DFT results

crystal  space group  theory  remark  result  observed
rhombohedral ScY3P4  R-3m  r2SCANh  -  magnetic moment 0.0 μB per atom  -
Na2TlInCl4  P2/m  r2SCAN  without LO-TO splitting  ω_max(Γ) 174 cm^-1  -
orthorhombic ordered Mg0.5Cd0.5  Pmma  r2SCAN  -  volume per atom 21 A^3/atom  volume 21.31 Å³/atom (diffraction)
tetragonal AlInZnS4  I-4  r2SCAN  -  average frequency weighted by the Zn partial VDOS 144 cm^-1; average frequency weighted by the In partial VDOS 126 cm^-1; average frequency weighted by the Al partial VDOS 335 cm^-1; average frequency weighted by the S partial VDOS 258 cm^-1  -
monoclinic TcK2I2Br4  C2/m  r2SCAN+rVV10  -  unsigned on-site spin magnetic moment (Tc, w/ SOC) 2.20 Bohr magnetons  -
Li2Ca6Mg3ZrS12  C2  r2SCAN+rVV10  -  ΔH_f -2.0 eV atom⁻¹  -
tetragonal NiSr2AsN  P4/mmm  r2SCAN  -  principal component of the electric field gradient at the strontium site 7.91 ×10²¹ V/m²; Sr-site field-gradient asymmetry parameter 0.53; unsigned quadrupole coupling constant (QCC) of Sr 58.3 MHz; highest ν_NQR(Sr) 9.50 MHz; principal component of the electric field gradient at the nickel site -2.39 ×10²¹ V/m²; Ni-site field-gradient asymmetry parameter 0.00  -
Si(CN2)2  Pn-3m  r2SCAN  -  ΔH_f -0.2 eV atom⁻¹  -
In0.375Ga0.625As/In0.625Ga0.375As on InP(001)  -  HSE06 + spin-orbit coupling  -  conduction-band offset (In0.625Ga0.375As minus In0.375Ga0.625As) -0.0792 eV; valence-band offset (In0.375Ga0.625As minus In0.625Ga0.375As) 0.0132 eV; calculated bandgap of In0.375Ga0.625As 0.602 eV; calculated bandgap of In0.625Ga0.375As 0.536 eV  -
triclinic ordered K0.5Rb0.5IBr0.5Cl0.5  P1  PBEsol  -  ΔH_f -1.4 eV atom⁻¹  -
trigonal AlYTeO6  P-31c  r2SCAN  -  high-frequency edge of the phonon DOS 792 cm^-1; zone-center wavenumber ν_LO of the highest longitudinal mode 792 cm^-1; average phonon wavenumber 420 cm^-1; first-moment Debye temperature 805 K; largest phonon band gap 15 cm^-1; ZPE 78.1 meV per atom  -
tetragonal ordered Hf0.2Ti0.8Fe  P4/mmm  r2SCAN  metallic, and in good metals electrons carry most of the heat  B/G 1.79; compressional wave velocity 6.53 km s⁻¹; transverse speed of sound 3.69 km s⁻¹; average sound velocity 4.10 km s⁻¹; Debye temp. 517 K; minimum lattice contribution to the thermal conductivity 1.4 W m⁻¹ K⁻¹  -
rhombohedral LaBN2  R-3c  r2SCAN  -  ρ_calc 5.66 g/cm3; E_hull (compound itself excluded from the hull) 16 meV per atom; E_coh 6.47 eV atom⁻¹  -
triclinic C13H16N4O4S  P-1  r2SCAN+rVV10  -  effective mass of electrons 26.00 m_0  -
monoclinic NiP2  -  r2SCAN + spin-orbit coupling  The undoped crystal's own electrons and holes change the coefficient by 10 μV/K or more up to 10¹⁹ per cm³ at 600 K and up to 10²⁰ at 900 K, and the second set's often at heavier doping and lower temperature too. Those values, of which some even have their sign reversed, hang on the gap, and on giving electrons and holes the same relaxation time. r2SCAN usually makes a gap too narrow  Seebeck coefficient α without doping (third most conductive axis, T = 300 K) -603 uV/K; Seebeck coefficient α without doping (third most conductive axis, T = 600 K) -258 uV/K; Seebeck coefficient α without doping (third most conductive axis, T = 900 K) -210 uV/K  -
triclinic AuPdF5  P-1  r2SCAN  -  unsigned on-site spin magnetic moment (Pd, w/ SOC) 1.25 Bohr magnetons  -
orthorhombic ZrRaS3  Pnma  r2SCAN+rVV10  -  volume per atom 26 A^3/atom  -
tetragonal GaTlSe2  I4/mcm  GW (G₀W₀@PBE)  -  calculated band gap 1.1 eV  GaTlSe2 (C2/c): band gap 1.93 eV
orthorhombic Rb8As2Se  Immm  r2SCAN+rVV10  -  m*_h,a 2.1 m_0; hole effective mass along the b axis 2.3 m_0; hole effective mass along the c axis 3.9 m_0  -
Mg3Cd2ZnS6  P3m1  PBEsol  -  elastic stiffness coefficient c13 44.60 GPa; elastic stiffness coefficient c33 97.56 GPa; elastic stiffness coefficient c44 16.81 GPa; ν_VRH 0.360; longitudinal wave velocity of the polycrystalline aggregate 5.064 km s⁻¹; polycrystalline transverse sound velocity 2.371 km s⁻¹  -
P42/mnm FeGa3(101) on Pnma LaYO3(001)  -  r2SCAN+rVV10  -  shortest interfacial contact distance 1.88 angstrom; potential step due to the interface dipole 2.20 eV  -
tetragonal PdFe2Zr3  P4/mmm  r2SCAN  -  volume per atom 17 A^3/atom  -
amorphous SiO2/largely crystalline HfO2 with a layer of Li-Na oxide containing 75% Li and 25% Na  -  r2SCAN with HSE06's opening  a learned potential made the glass  calculated band gap of the slab 4.939 eV  -
Cu2SnS3  Imm2  HSE06  -  calculated band gap 0.5 eV  -